First-principles data

AlB2-type YB2 [P6/mmm]; PBEsol; mean linear thermal expansion coefficient at 300 K 5.907 10⁻⁶/K; mean Grüneisen parameter at 300 K 1.202; heat capacity at constant pressure at 300 K 54.75 J/(mol K); entropy at 298.15 K 45.99 J/(mol K) [experimental value: linear thermal expansion coefficient = 9.4 10⁻⁶/K (AlB2 type, along a, 293 to 873 K)]
rock-salt NaBr, at p = 4 GPa; PBEsol; mean linear thermal expansion coefficient at 300 K 21.16 10⁻⁶/K; mean Grüneisen parameter at 300 K 1.443; heat capacity at constant pressure at 300 K 49.08 J/(mol K); entropy at 298.15 K 75.96 J/(mol K) [experimental value: NaBr (B1, Fm-3m) at ambient pressure: standard entropy = 86.82 J/(mol K) (298 K); NaBr (Fm-3m) at ambient pressure: linear thermal expansion coefficient = 42.3 10⁻⁶/K (293 K); NaBr (cubic, Fm-3m) at ambient pressure: heat capacity = 51.92 J/(mol K) (single crystal); NaBr (rock salt, Fm-3m) at ambient pressure: Grüneisen parameter = 1.697 (298 K)]
wurtzite CdO; PBEsol; lowest optical phonon at the zone centre (negative if imaginary) 54.53 cm⁻¹; mean Grüneisen parameter at 300 K 0.004; heat capacity at constant pressure at 300 K 42.68 J/(mol K); entropy at 298.15 K 59.60 J/(mol K) [experimental value: CdO (rock-salt): standard entropy = 54.8 J/(mol K) (298 K); CdO (rock-salt, Fm-3m): heat capacity = 43.4 J/(mol K)]
KAuF6 [R-3], element: K; PBEsol, harmonic, at constant volume; harmonic heat capacity at 298 K by PBEsol 167.2 J/(mol K)
half-Heusler AgMgSb; PBEsol; mean linear thermal expansion coefficient at 300 K 16.17 10⁻⁶/K; mean Grüneisen parameter at 300 K 1.844; heat capacity at constant pressure at 300 K 74.31 J/(mol K); entropy at 298.15 K 118.14 J/(mol K) [experimental value: linear thermal expansion coefficient = 21 10⁻⁶/K (300 to 693 K, high-temperature powder X-ray diffraction)]
CaNaSb [No. 216]; PET-MAD, harmonic (on a structure that the potential relaxed and DFT didn't); ratio of the lowest phonon gap's upper edge to its lower (1 if there is no gap) by a learned potential 1; zero-point energy by a learned potential 25.2 meV per atom; vibrational entropy at 298 K by a learned potential 114.0 J/(mol K); harmonic heat capacity at 298 K by a learned potential 72.0 J/(mol K)
ordered GaP₀.₅Sb₀.₅ [No. 156]; PET-OMAD-S (machine-learned potential); lowest optical phonon at the zone centre (negative if imaginary) 51.88 cm⁻¹; mean linear thermal expansion coefficient at 300 K 6.434 10⁻⁶/K; thermal expansion coefficient across the c axis at 300 K 11.07 10⁻⁶/K; thermal expansion coefficient along the c axis at 300 K -2.830 10⁻⁶/K; mean Grüneisen parameter at 300 K 0.735; heat capacity at constant pressure at 300 K 46.34 J/(mol K)
Na3PO4 [R3c]; a learned potential, harmonic, on a structure that the potential relaxed and DFT didn't; ratio of the lowest phonon gap's upper edge to its lower (1 if there is no gap) by a learned potential 1.33; zero-point energy by a learned potential 74.6 meV per atom; vibrational entropy at 298 K by a learned potential 163.2 J/(mol K) [experimental value: Na3PO4 (tetragonal, P-421c): standard entropy = 174 J/(mol K) (298 K)]
Li2MgZnAs2 [P-4m2]; PBEsol; mean linear thermal expansion coefficient at 300 K 16.06 10⁻⁶/K; mean Grüneisen parameter at 300 K 1.269; heat capacity at constant pressure at 300 K 137.34 J/(mol K); entropy at 298.15 K 170.34 J/(mol K)
WNb [No. 221]; PBE; mean linear thermal expansion coefficient at 300 K 5.766 10⁻⁶/K; mean Grüneisen parameter at 300 K 1.733; heat capacity at constant pressure at 300 K 48.34 J/(mol K); entropy at 298.15 K 64.72 J/(mol K)
Al2PAs [R3m]; PBEsol; lowest optical phonon at the zone centre (negative if imaginary) 85.34 cm⁻¹; mean linear thermal expansion coefficient at 300 K 3.709 10⁻⁶/K; mean Grüneisen parameter at 300 K 0.537; heat capacity at constant pressure at 300 K 85.76 J/(mol K); entropy at 298.15 K 96.60 J/(mol K)
Tc [No. 164], double counting: fixed, kelvin: 600; PBEsol+DMFT at 600 K with a fixed double counting, paramagnetic; paramagnet's gap by DMFT 0.0 eV; mass enhancement by DMFT 1.2; electronic heat capacity coefficient γ by DMFT, per formula unit 2.9 mJ/(mol K²); paramagnet's largest lasting local moment along one axis by DMFT 0.1 μB; largest instantaneous local moment along one axis by DMFT 1.74 μB [experimental value: Tc (P63/mmc): Sommerfeld coefficient = 4.84 mJ/(mol K²); Tc (hcp, P63/mmc): band gap = 0 eV (a metal, no gap)]
TaTi₂C₂N [No. 164]; PBEsol; lowest optical phonon at the zone centre (negative if imaginary) 153.2 cm⁻¹; mean linear thermal expansion coefficient at 300 K 5.983 10⁻⁶/K; thermal expansion coefficient across the c axis at 300 K 5.888 10⁻⁶/K; thermal expansion coefficient along the c axis at 300 K 6.173 10⁻⁶/K; mean Grüneisen parameter at 300 K 1.796; heat capacity at constant pressure at 300 K 110.04 J/(mol K)
LaAuSi [P-6m2]; PBEsol, harmonic; ratio of the lowest phonon gap's upper edge to its lower (1 if there is no gap) by PBEsol 1.61; zero-point energy by PBEsol 26.2 meV per atom; vibrational entropy at 298 K by PBEsol 119.7 J/(mol K)
GaIn₂P₃ [No. 119]; PET-OMAD-S (machine-learned potential); lowest optical phonon at the zone centre (negative if imaginary) 63.15 cm⁻¹; mean linear thermal expansion coefficient at 300 K 4.121 10⁻⁶/K; mean Grüneisen parameter at 300 K 0.541; heat capacity at constant pressure at 300 K 135.00 J/(mol K); entropy at 298.15 K 184.74 J/(mol K)
PtPd₃Ca₂As₃ [No. 44]; PBEsol, quasi-harmonic to first order, at constant pressure; heat capacity at constant pressure at 300 K by PBEsol 218.7 J/(mol K)
NiCuO₂ [No. 152]; a learned potential, harmonic, at constant volume, on a structure that the potential relaxed and DFT didn't; harmonic heat capacity at 298 K by a learned potential 80.0 J/(mol K)
HfPd2 [I4/mmm]; PBEsol; entropy at 298.15 K 121.50 J/(mol K)
CsCl-type CsI [Pm-3m]; PBEsol; mean linear thermal expansion coefficient at 300 K 50.77 10⁻⁶/K; mean Grüneisen parameter at 300 K 2.176; heat capacity at constant pressure at 300 K 54.58 J/(mol K); entropy at 298.15 K 123.06 J/(mol K) [experimental value: linear thermal expansion coefficient = 48.6 10⁻⁶/K (300 K), Grüneisen parameter = 2.01, heat capacity = 51.9 J/(mol K) (298 K), standard entropy = 123.1 J/(mol K) (298 K)]
Ag₃SrBa₂P₃ [No. 189], element: Sr; PBEsol, harmonic; ratio of the lowest phonon gap's upper edge to its lower (1 if there is no gap) by PBEsol 1.27; zero-point energy by PBEsol 25.2 meV per atom; vibrational entropy at 298 K by PBEsol 358.2 J/(mol K); mean frequency of Sr's vibrations by PBEsol 96 cm⁻¹; mean force constant of Sr by PBEsol 50 N/m; root-mean-square displacement of Sr along one axis at 0 K by PBEsol 0.0465 Å
Mg(OH)2 [Pmn21]; r2SCAN+D3, harmonic; ratio of the lowest phonon gap's upper edge to its lower (1 if there is no gap) by r2SCAN 3.47; zero-point energy by r2SCAN 168.8 meV per atom; vibrational entropy at 298 K by r2SCAN 59.0 J/(mol K); harmonic heat capacity at 298 K by r2SCAN 71.0 J/(mol K) [experimental value: Mg(OH)2 (P-3m1): standard entropy = 63.1 J/(mol K) (298 K, heat capacity calorimetry), heat capacity = 77 J/(mol K) (298.15 K, evaluated compilation)]
full-Heusler PbPd₂Dy; PBEsol, harmonic, at constant volume; harmonic heat capacity at 298 K by PBEsol 98.0 J/(mol K)
BaPtAs [P-6m2]; a learned potential, harmonic, on a structure that the potential relaxed and DFT didn't; ratio of the lowest phonon gap's upper edge to its lower (1 if there is no gap) by a learned potential 1.51; zero-point energy by a learned potential 19.9 meV per atom; vibrational entropy at 298 K by a learned potential 134.7 J/(mol K)
NaCl-type LiBr, at p = 15 GPa; PBEsol; mean linear thermal expansion coefficient at 300 K 12.89 10⁻⁶/K; mean Grüneisen parameter at 300 K 1.402; heat capacity at constant pressure at 300 K 43.90 J/(mol K); entropy at 298.15 K 51.82 J/(mol K) [experimental value: LiBr (Fm-3m) at ambient pressure: linear thermal expansion coefficient = 49.8 10⁻⁶/K (300 K), heat capacity = 48.9 J/(mol K) (300 K), standard entropy = 74.3 J/(mol K) (298 K); LiBr (NaCl structure, Fm-3m) at ambient pressure: Grüneisen parameter = 1.88 (298 K, thermodynamic)]
TcMgSb [No. 129]; a learned potential, quasi-harmonic to first order, at constant pressure, on a structure that the potential relaxed and DFT didn't; heat capacity at constant pressure at 300 K by a learned potential 70.8 J/(mol K)
θ-TaN [P-6m2]; PBEsol; entropy at 298.15 K 33.72 J/(mol K) [experimental value: TaN (phase not stated): standard entropy = 41.8 J/(mol K) (single crystal, 298 K)]
VCsN₂ [No. 227]; r2SCAN+rVV10, quasi-harmonic to first order, at constant pressure, with the electrons' part, if any; heat capacity at constant pressure at 300 K by r2SCAN 78.4 J/(mol K)
dolomite CaMgC2O6 [R-3]; PBEsol; mean linear thermal expansion coefficient at 300 K 8.984 10⁻⁶/K; mean Grüneisen parameter at 300 K 1.012; heat capacity at constant pressure at 300 K 157.4 J/(mol K); entropy at 298.15 K 157.1 J/(mol K) [experimental value: linear thermal expansion coefficient = 14 10⁻⁶/K (dolomite, ordered, powder, 298 to 1000 K, high P-T synchrotron X-ray diffraction), Grüneisen parameter = 1.06 (dolomite, 298 K), heat capacity = 157.5 J/(mol K) (298.15 K, evaluated compilation), standard entropy = 155.2 J/(mol K) (298.15 K, evaluated compilation)]
Bi₂Tl₂TeSe₃ [No. 8]; PET-OMAD-S (machine-learned potential); mean linear thermal expansion coefficient at 300 K 22.30 10⁻⁶/K; mean Grüneisen parameter at 300 K 1.722; heat capacity at constant pressure at 300 K 203.60 J/(mol K); entropy at 298.15 K 421.92 J/(mol K)
Ni₂CsSb₂ [No. 12]; a learned potential, harmonic, on a structure that the potential relaxed and DFT didn't; ratio of the lowest phonon gap's upper edge to its lower (1 if there is no gap) by a learned potential 1.1; zero-point energy by a learned potential 24.1 meV per atom; vibrational entropy at 298 K by a learned potential 211.5 J/(mol K)
CdBe₃Te₄ [No. 215]; PBEsol; mean linear thermal expansion coefficient at 300 K 7.665 10⁻⁶/K; mean Grüneisen parameter at 300 K 0.862; heat capacity at constant pressure at 300 K 176.56 J/(mol K); entropy at 298.15 K 255.04 J/(mol K)
defect chalcopyrite Ga₂HgSe₄; PET-OMAD-S (machine-learned potential); lowest optical phonon at the zone centre (negative if imaginary) 48.28 cm⁻¹; mean linear thermal expansion coefficient at 300 K 9.912 10⁻⁶/K; mean Grüneisen parameter at 300 K 0.667; heat capacity at constant pressure at 300 K 167.51 J/(mol K); entropy at 298.15 K 280.70 J/(mol K)